First-principles data

We ran HSE06 on CuPd2S4 (Fd-3m) and found that its calculated band gap is 0.00 eV. When Al$_{4}$GaN$_{4}$As (I$\bar{4}$m2) is calculated with WC, the calculated band gap is 0.00 eV. We ran HSE06 on intermetallic CuAl$_{3}$ (P4/nmm) and found that its calculated band gap is 0.00 eV. We ran HSE06 on a configurationally random alloy of LaV$_{x}$Ti$_{1-x}$O$_{3}$ (x = 0.25) (Pnma) and found that its calculated band gap is 1.33 eV. We ran HSEsol on a 2D sheet of niobium iron sulfide (NbFeS$_{5}$) (P2$_{1}$/m) (2-layer) and found that its calculated band gap is 0.00 eV. When BaRh3Ga2 (P6/mmm) is calculated with LDA, the calculated band gap is 0.00 eV. When Cl (Pbca) (pressurized to 6 GPa) is calculated with rVV10 (remark: doubtful: it relaxed to a cell whose proportions differ from the given one's by over 8%), the calculated band gap is 1.24 eV. We ran PBE+D3 on sodium iron oxide (NaFeO$_{2}$) (Pna2$_{1}$) and found that its calculated band gap is 1.57 eV. We ran GW (G₀W₀@r2SCAN) on tetragonal LiBO$_{2}$ and found that its calculated band gap is 10.83 eV. Experiment gives LiBO2 (P21/c) an optical gap of 7.56 eV (vacuum-UV transmission cutoff). When L12 HoAl$_{3}$ is calculated with r2SCAN (remark: 4f levels left out), the calculated band gap is 0.00 eV. When lanthanum cobalt aluminum germanide (La$_{3}$CoAl$_{3}$Ge$_{2}$) (P$\bar{6}$2m) is calculated with r2SCAN, the calculated band gap is 0.00 eV. We ran HSE06 on AcTiAsO$_{2}$ (Cmcm) and found that its calculated band gap is 0.00 eV. We ran HSE06 on orthorhombic perovskite TmNiO$_{3}$ (remark: 4f levels left out) and found that its calculated band gap is 0.11 eV. When C$_{10}$H$_{26}$Co$_{3}$N$_{4}$O$_{20}$P$_{4}$ (P$\bar{1}$) is calculated with HSE06, the calculated band gap is 4.80 eV. When K2WO2(P2O7) (C2/c) is calculated with r2SCAN, the calculated band gap is 4.30 eV. We ran DD-RSH-CAM with spin-orbit coupling on Tl2AgAl3Si3O12 (P63) and found that its calculated band gap is 6.36 eV. We ran PBEsol on NaBa$_{4}$B$_{3}$N$_{6}$ (Im$\bar{3}$m) and found that its calculated band gap is 2.07 eV. We ran r2SCAN on intermetallic Au$_{3}$Ni$_{5}$ (I$\bar{4}$m2) and found that its calculated band gap is 0.00 eV. When InW2O6 (Fm-3m) is calculated with r2SCAN+rVV10, the calculated band gap is 0.00 eV. When intermetallic HfZrRu$_{2}$ (P4/mmm) is calculated with r2SCAN, the calculated band gap is 0.00 eV. When Ga$_{2}$SbP (P$\bar{4}$m2) is calculated with HSE06, the calculated band gap is 0.86 eV. When C$_{14}$H$_{13}$NO$_{4}$S (P2$_{1}$) is calculated with HSE06, the calculated band gap is 4.34 eV. When CuCoF5 (C2/c) is calculated with r2SCAN+U, the calculated band gap is 1.59 eV. When TiVNi2SiGe3 (C2/m) is calculated with PBEsol, the calculated band gap is 0.00 eV. We ran PBEsol+D3(BJ)+SOC on intermetallic KAu (Fm$\bar{3}$m) and found that its calculated band gap is 2.11 eV. When Sn$_{2}$Zn$_{2}$Se$_{3}$Te (Cm) is calculated with HSEsol, the calculated band gap is 0.71 eV. We ran r2SCAN on silver rhodium selenide (AgRhSe$_{2}$) (R3m) (cell parameters taken from KRhSe$_{2}$) and found that its calculated band gap is 0.19 eV. We ran HSE06 on Cs$_{2}$Ga$_{2}$As$_{2}$O (C2/m) and found that its calculated band gap is 1.70 eV. We ran HISS on beryllium mercury sulfide (BeHgS$_{2}$) (Pmc2$_{1}$) and found that its calculated band gap is 2.56 eV. When CdGeP$_{2}$ (Pna2$_{1}$) is calculated with r2SCAN, the calculated band gap is 1.39 eV. When CdGeP2 (I-42d) is measured, the band gap is 1.8 eV. When PbGeO$_{4}$ (I4$_{1}$/a) is calculated with HSE06, the calculated band gap is 1.16 eV. We ran HSE06 on intermetallic Ti$_{2}$Cu$_{3}$ (P4/nmm) (ε$_{biax}$ = +3.6% in the (001) plane, all other strains zero) and found that its calculated band gap is 0.00 eV.